DFT results

r²SCAN predicts that LiBaGaN2 (C2/m) has a cell volume per atom of 14.3 Å3/atom. r2SCAN+D3(BJ) predicts that Zn2SnSiAs4 (I-42m) has a cell volume per atom of 22.9 Å3/atom. GGA-PBEsol predicts that Ta2Ge (I4/mcm) has a cell volume per atom of 16.5 Å3/atom. HSE06+D3(BJ) gives C8H6I4 (P-1) (at 3 GPa) a cell volume per atom of 14.0 Å3/atom. As measured, ReSTe (F-43m) has a volume of 21.19 Å³/atom (diffraction). rVV10 predicts that ReSTe (P-6m2) has a cell volume per atom of 22.1 Å3/atom. Experimentally, ZrPtGe (Pnma) has a volume of 16.91 Å³/atom (295 K, diffraction). r²SCAN gives ZrPtGe (F-43m) a cell volume per atom of 19.6 Å3/atom. r²SCAN predicts that Nb6FeAs2 (P-62m) has a cell volume per atom of 16.6 Å3/atom. Experiment gives ZnSe (F-43m) a volume of 22.55 Å³/atom (diffraction). PBEsol+D3(BJ) gives zinc-blende ZnSe a cell volume per atom of 21.6 Å3/atom.